DFT results

When Co₄Ga₅Zn in P4/mmm, No. 123 is calculated with r2SCAN meta-GGA, the Curie Weiss temperature is 150 K.
When Rb2Te in P63/mmc is calculated with r²SCAN+rVV10, the nearest neighbours (Rb–Te) is 3.50 Å and the nearest neighbours (Rb–Rb) is 3.90 Å.
We ran r2SCAN meta-GGA on B₂CrW₂ in P4/mbm, No. 127 and found that its largest spin moment within a sphere is 0.60 μB.
We ran BEEF-vdW on BaGa₂GeZn in I-4m2, No. 119 and found that its volume is 23 Å³/atom.
When Cs2LiCuF6 in P-3m1 is calculated with r²SCAN shifted to the HSE06 gap, the refractive index at 589 nm (across c) is 1.58 and the refractive index at 589 nm (along c) is 1.61.
We ran r2SCAN meta-GGA on FeMn₅N₂ in Cmmm, No. 65 and found that its theoretical band gap is 0.0 eV.
We ran r²SCAN+rVV10 on CoGa(110) grown on MgO(100), fit 2 (remark: this method failed a lab check: work of separation) and found that its work of separation is 0.602 J/m².
We ran r2SCAN meta-GGA on Cd₂F₉MgTl₃ in P-3m1, No. 164 and found that its nearest neighbours (Mg–F) is 2.00 Å, its nearest neighbours (Cd–F) is 2.22 Å and its nearest neighbours (Tl–F) is 2.99 Å.
We ran r2SCAN meta-GGA on Ba4NiFeRe2O12 in R-3m and found that its net magnetic moment is 0.0 μB/atom.
We ran r²SCAN+U on F₉Ni₂Ra₂Rb in R3m, No. 160 (at a temperature of 300 K) and found that its frequency below which heat is carried in 100 nm grains (50%) is 42 cm-1 and its frequency below which heat is carried in 100 nm grains (90%) is 195 cm-1.
We ran r2SCAN meta-GGA on InRh₅V₄ in P4/mmm, No. 123 and found that its theoretical band gap is 0.0 eV.
We ran r²SCAN+rVV10 on CH6CaN2O10Re2 in P-1 and found that its volume is 12 Å³/atom.
Measurements on MgSiO3 (R-3) find a highest zone-centre phonon of 802 cm⁻¹ (powder, 293 K, Raman spectroscopy). When LiNbO3-type magnesium metasilicate is calculated with PET-OMat-S (machine-learned potential) (remark: without LO-TO splitting), the highest zone-center phonon frequency is 813 cm-1.
We ran r²SCAN+U+rVV10 on MnNaO₄V in Pnma, No. 62 and found that its largest atomic moment is 4.12 μB, its magnetisation is 0.00 T and its lead of parallel spins over the best other order is -5 meV per magnetic atom.
When platinum at the rhodium position (next to 12 Ir) in Ir₇Rh₃ in P-1, No. 2 (on 1 of 9 sublattice sites) is calculated with r²SCAN+SOC, the density of states within about 0.4 eV of the Fermi level is 1.037 states/eV per atom.
We ran r2SCAN meta-GGA on InPdRhSn in F-43m, No. 216 and found that its states at Fermi level with spin-orbit coupling is 0.44 per eV per atom.
When Ba3MnNb2O9 in P-3m1 is calculated with r²SCAN+U, the mean Bader charge (Ba) is 1.60 e, the mean Bader charge (Mn) is 1.56 e, the mean Bader charge (Nb) is 2.81 e and the mean Bader charge (O) is -1.33 e.
When MoMn3Al2C2 in P3m1 (double counting: fixed, bands: r2scan, kelvin: 600) is calculated with r²SCAN+DMFT at 600 K with a fixed double counting, the magnetic ions' share of the states at the poorer edge of the gap by DMFT, taken as 0 if there is no gap or a wide band sets it is 0.00 %.
When Al₃CuSe₅ in P1, No. 1 is calculated with r²SCAN shifted to the HSE06 gap, the refractive index at long wavelengths is 2.43, the electronic permittivity is 5.89, the refractive index at 589 nm is 2.57, the birefringence at long wavelengths is 0.026, the birefringence at 589 nm is 0.036 and the Abbe number is 12.
We ran r2SCAN meta-GGA on Au₄BiSn₃Sr₂ in P-4m2, No. 115 and found that its electrons per atom (filled shells, Au 5d) is 9.7, its band centre from the Fermi level (filled shells, Au 5d) is -4.88 eV, its electrons per atom (filled shells, Sn 5s) is 1.7, its band centre from the Fermi level (filled shells, Sn 5s) is -7.41 eV, its electrons per atom (filled shells, Sn 5p) is 3.2 and its band centre from the Fermi level (filled shells, Sn 5p) is -2.93 eV.
We ran r²SCAN and PBEsol+U on CrGaSe₃ in Pnma, No. 62 and found that its electronic permittivity is 8.74, its ionic permittivity is 2.36, its refractive index is 2.96, its birefringence is 0.360, its reflectance below the gap is 0.244 and its electronic polarisability is 20.8 Å³ per formula unit.
We ran r2SCAN meta-GGA on Co₃Fe₂Re₃ in Pm, No. 6 (remark: doubtful: it includes the strain energy of another functional's geometry) and found that its formation energy is 0.2 eV/atom.
We ran r2SCAN meta-GGA on CoCu₄In in F-43m, No. 216 (+1.6% biaxial strain parallel to (001)) (remark: doubtful: the cells may be in different spin or electronic states, so their differences needn't come from the stated change) and found that its density is 8.857 g/cm³, its mean distance to the nearest neighbour is 2.528 Å, its shortest distance from In to its first shell of neighbours is 2.808 Å, its longest distance from In to its first shell of neighbours is 2.965 Å and its strain normal to the (001) plane is -1.474 %.
When Hg₃S₂Te in C2, No. 5 is calculated with DFT (PBEsol), the lowest optical phonon at the zone centre (negative if imaginary) is 23.40 cm⁻¹.